Computed values

triclinic (H3O)H2SO4(HSO4)·H2O [P1], no spin / DFT-r2SCAN / mean atomic volume: 10.2 Å³/atom [experimental value: H4SO5 (P21/c): volume 9.63 Å³/atom (160 K, diffraction)]
caesium silver antimony chloride double perovskite [Fm-3m], at 6 GPa / DFT-r2SCAN / calculated energy band gap: 1.28 eV
BeTe [F-43m] / RPBE+D3 / directional harmonic mean hole mass ⟨1/mh*⟩⁻¹: 0.272 mₑ
cubic ScNi [Pm-3m] / DFT-r2SCAN / E_form: -0.47 eV atom⁻¹ [experimental value: formation enthalpy -89.4 kJ/mol, or -0.4633 eV/atom (powder, direct synthesis calorimetry)]
cubic antiperovskite Sr3NBi / DFT-PBEsol / lowest zone-center optical phonon frequency (negative if imaginary): 64.07 cm^-1 / orientation-averaged phonon thermal conductivity at room temperature: 2.692 W/m·K / orientation-averaged phonon thermal conductivity at room temperature for isotopically pure material: 2.697 W/m·K
trigonal Nb2TaC3 [P-3m1] / PET-OMAD-S (machine-learned potential) / GH: 140.6 GPa / VRH-averaged elastic modulus E: 361.6 GPa / c11: 462.0 GPa / c12: 173.0 GPa / c13: 211.7 GPa / c33: 416.5 GPa
Au [Fm-3m] / DFT (LDA) / electronic DOS in a window of about ±0.2 eV centered on the Fermi energy: 0.273 states/eV per atom / mean Fermi speed: 13.85 10⁵ m/s / GH: 30.10 GPa / VRH-averaged elastic modulus E: 85.78 GPa / c11: 207.8 GPa / c12: 182.4 GPa [experimental value: shear modulus 28 GPa (hard), Young's modulus 78 GPa (fcc), C11 192.5 GPa (single crystal), C12 163.8 GPa (single crystal)]
monoclinic Sr4Fe3MoO12 [C2/m] / r²SCAN+U / mass density: 5.42 g cm⁻³ / energy above the convex hull of competing phases: 60 meV atom⁻¹
monoclinic AlHSe [P2_1/m] / r²SCAN+rVV10 / E_form: -0.59 eV atom⁻¹
tetragonal Hf3TiO8 [I-42m] / DD-r²SCANH with spin-orbit coupling / offset of the lowest direct gap above the band gap computed with DD-r²SCANH: 0.17 eV
Re2CoIr7 [P4/nmm] / DFT-r2SCAN / mass density: 21.04 g cm⁻³ / cohesive energy per atom: 7.06 eV atom⁻¹ / D(EF): 0.84 per eV per atom
orthorhombic Sr2Fe3NiAs4 [Ccce] / DFT-r2SCAN / net magnetization: 0.00 μ_B/atom
tetragonal SrEu4O5 [I4/m] / DFT-r2SCAN / mass density: 7.89 g cm⁻³ / energy above the convex hull of competing phases: 13 meV atom⁻¹ / cohesive energy per atom: 5.48 eV atom⁻¹ / D(EF): 0.41 per eV per atom
rhombohedral TaVMoC2 [R3m] / DFT-PBEsol / lowest zone-center optical phonon frequency (negative if imaginary): 113.1 cm^-1 / ρab (phonon-limited, 300 K): 35.43 μΩ-cm / 300 K lattice-scattering resistivity along c: 25.66 μΩ-cm / λe-ph: 0.894 / electron mean free path (EMFP) at room temperature: 2.801 nm
CuPt-ordered GaAlAs2, (11-20)-oriented surface, 16.1 Å film / HSE06@PBE / surface electron affinity: 3.94 eV
trigonal Ba2LaSc2NbO9 [P-3m1] / DFT-r2SCAN / mass density: 5.94 g cm⁻³ / energy above the convex hull of competing phases: 60 meV atom⁻¹ / cohesive energy per atom: 6.70 eV atom⁻¹
Zr3Si2, (100) thin film, about 11 Å thick, with As for the outermost Si / DFT-PBEsol / electronic DOS in a window of about ±0.2 eV centered on the Fermi energy: 1.006 states/eV per atom
hexagonal europium disilicide (EuSi2) [P6/mmm] / DFT-r2SCAN / elongation of the equilibrium crystal shape: 1.13 / equilibrium crystal shape (ECS) flatness: 1 / average surface energy of the equilibrium crystal shape: 0.68 J/m² / E_f of a 5 nm nanoparticle: -0.417 eV atom⁻¹ / Wadell sphericity of the Wulff polyhedron: 0.93
tetragonal CuBe2BS4 [I-42m] / DFT-r2SCAN / mean atomic volume: 14.2 Å³/atom
tetragonal TaPt2Cu [I4/mmm] / DFT-r2SCAN / mass density: 17.84 g cm⁻³ / energy above the convex hull of competing phases: 23 meV atom⁻¹ / cohesive energy per atom: 6.42 eV atom⁻¹ / D(EF): 0.32 per eV per atom
orthorhombic RaAcPt2 [Pmn2_1] / DFT-r2SCAN / net magnetization: 0.00 μ_B/atom
Mo5O14Cl2 [Pc] / r²SCAN+rVV10 / mass density: 4.10 g cm⁻³ / energy above the convex hull of competing phases: 19 meV atom⁻¹ / cohesive energy per atom: 5.43 eV atom⁻¹
tetragonal CoCu2 [I4/mmm], (0 0 1)-oriented surface, 5.5 Å film / DFT-PBEsol / net magnetization: 0.55 μ_B/atom
tetragonal KNi2S2 [I4/mmm] / DFT-r2SCAN / mean atomic volume: 18.1 Å³/atom [experimental value: volume 18.44 Å³/atom (diffraction)]
LiMgAg [I4mm], wavelength: 350, thickness: 10 / DFT-PBEsol / minimum ħω_p over polarizations: 7.50 eV / middle principal plasma frequency normalised by the highest: 0.95 / R(350 nm): 70 % / negative of the ratio of the real to the imaginary part of the permittivity at 350 nm: 1.64 / CIE L*: 90 / redness (a*): 2
4H-SiC, doped with 10^18.9 cm⁻³ Al, grown at 1800 °C with anion share 1 / VASP (PBEsol) / log₁₀ of the hole density in cm⁻³: 18.16 / log₁₀ of the solubility C_sol in cm⁻³: 20.32 / solute supersaturation Δμ: -1.02 eV
hexagonal YNiAl [P-62m], (10-10)-oriented surface, 18.1 Å film / DFT-r2SCAN / electronic DOS in a window of about ±0.2 eV centered on the Fermi energy: 0.767 states/eV per atom
LuTi3 [P63/mmc] / DFT-r2SCAN / mean atomic volume: 19.8 Å³/atom
scheelite-type yttrium vanadate / r²SCAN+rVV10 / E_form: -3.33 eV atom⁻¹
rhombohedral VNbCN [R3m] / DFT-PBE (remark: doubtful: it includes the strain energy of another functional's geometry) / E_form: -0.75 eV atom⁻¹
cubic barium aluminum niobate (Ba2AlNbO6) [Fm-3m] / DFT-HSE06 / calculated energy band gap: 4.48 eV
hexagonal Na3Sb [P63/mmc], -2% biaxial strain in the (0001) plane / PBE+D3(BJ) / electron effective mass: 0.08 mₑ